Simulation summary

Task: estimate the PET-MAD-S 1.6 (machine-learned potential) result for TaMo2 in P-3m1.
Answer: formation energy -0.10 eV/atom

Task: estimate the DFT (LDA) result for ordered Al0.25In0.75Sb in P-43m.
Answer: alloy formation enthalpy from the F-43m parent compounds AlSb and InSb 4.782 meV/atom

Q: What does DFT-r2SCAN give for PtAl3 in P-6m2 (remark: doubtful)?
A: The density of electronic states g(E) within roughly 0.2 eV on either side of the Fermi level is 0.331 states/eV per atom.

Q: What does r²SCAN+U+rVV10 fit to orders give for Rb2NiMnCl6 in P4/mmm?
A: The magnon bandwidth from energy mapping is 117 meV, the Weiss constant from a fit to ordered spin states is -263 K and the spin-wave velocity (total-energy mapping) is 14.7 km s⁻¹.

Q: What does DFT-HSE06 give for gamma-TeO2?
A: The formation energy is -0.94 eV/atom.
In the lab, TeO2 (P41212) shows a formation enthalpy of -77.3 kcal/mol (298 K).

Task: estimate the DFT-r2SCAN result for CoBe3Zn2 in R-3m.
Answer: calculated density 5.98 g cm⁻³, formation energy with respect to competing phases 59 meV/atom, cohesive energy (E_coh) 3.27 eV/atom and DOS(EF) 0.29 per eV per atom

Q: What does DFT-r2SCAN give for Co5NiPt2 in P4/mmm?
A: The formation energy is -0.08 eV/atom.

Q: What does DFT-r2SCAN give for Heusler Rh2MnSn in Fm-3m?
A: The bulk modulus is 187 GPa.

Q: What does DFT-HSE06 give for NaClF2 in P3121?
A: The calculated smallest direct gap is 4.51 eV.

Task: estimate the DFT-PBEsol result for parascandolaite (KMgF3) (3 GPa).
Answer: cell volume per atom 12.2 Å3/atom
Experiment gives KMgF3 (Pm-3m) at ambient pressure a volume of 12.70 Å³/atom (diffraction).

Task: estimate the DFT-r2SCAN result for KPdH2 in P4/mmm.
Answer: calculated density 4.34 g cm⁻³, cohesive energy (E_coh) 2.68 eV/atom and DOS(EF) 0.113 per eV per atom

Q: What does DFT-HSE06 give for perovskite RbMnF3 in Pm-3m?
A: The calculated smallest direct gap is 5.57 eV.

Task: estimate the DFT-HSE06 result for Li3NbO4 in C2.
Answer: calculated Eg 4.64 eV

Q: What does DFT-PBEsol give for NbWAl6 in Cmmm?
A: The cell volume per atom is 15.2 Å3/atom.

Task: estimate the DFT (LDA) result for YGaPb in F-43m.
Answer: cell volume per atom 25.4 Å3/atom

Task: estimate the DFT-PBEsol result for Cs2HgO2 in I4/mmm.
Answer: formation energy -1.09 eV/atom